First-principles data

compound & space group & system & method & remark & result & measured \\
\hline
Ta₃Nb₄Ni₆ & R-3m & - & DFT (r2SCAN) & - & electronic DOS at the Fermi energy 1.03 per eV per atom & - \\
Hf₃Nb₂Fe₅Sb₅ & Imm2 & double counting: fixed, bands: r2scan, kelvin: 600 & r2SCAN+DMFT at 600 K with a fixed double counting & - & percentage of magnetic-ion-derived states at the poorer edge of the DMFT gap Eg, reported as 0 if Eg is zero or set by a wide band 0.00 % & - \\
FePd₄Pt₄ & I4/mmm & - & DFT (r2SCAN) & - & distance between nearest platinum atoms 2.70 Å; shortest Fe–Pd distance 2.73 Å; shortest Fe–Pt distance 2.73 Å & - \\
LaNiAgGa & R3m & - & DFT-PBEsol & - & lowest zone-center optical phonon frequency (negative if imaginary) 96.09 cm-1 & - \\
BaAl₄S₇ & Pmn2₁ & - & DFT (r2SCAN) & - & volume 23.0 A^3/atom & volume = 22.61 Å³/atom (293 K, diffraction) \\
SiBi3S6 & Cmc21 & Ga substituting for Si, 1 in 4 & rVV10 & - & mean density of states in a window of roughly ±0.4 eV centred on EF 0.315 states/eV per atom & - \\
BiPdScSe₃ & P2₁/m & - & r2SCAN+rVV10 & - & average Bader charge of Bi 1.04 e; average Bader charge of Pd -0.17 e; average Bader charge of Sc 1.78 e; average Bader charge of Se -0.88 e & - \\
TlAgCd₆O₈ & Fm-3m & - & DFT (r2SCAN) & - & formation energy -1.06 eV/atom & - \\
MgNi₄O₈ & R-3m & - & r2SCAN+U & - & r2SCAN+U BTE phonon MFP at 50% thermal conductivity accumulation at 300 K 76.6 nm; four-phonon contribution to the total scattering rate of heat-carrying phonons at 300 K (BTE, r2SCAN+U) 2.8 % & - \\
In₃Ga₃AlSb₇ & P1 & neutral In self-interstitial, 28-atom host supercell, chemical potentials taken from the elemental phases & DFT (r2SCAN) & doubtful & energy of formation 1.94 eV & - \\
Hf₃Pd₁₂Ga & P4/mmm & - & DFT (r2SCAN) & - & computed band gap 0.00 eV & - \\
Mg₂CdS₃ & Fdd2 & In substitutional on Cd, in the growth regime where the defect forms most readily & r2SCAN with HSE06 band edges & further charges may be stable & defect formation energy of the +1 charge state for EF at the valence band edge -2.14 eV; defect formation energy of the -1 charge state for EF at the valence band edge 4.50 eV & - \\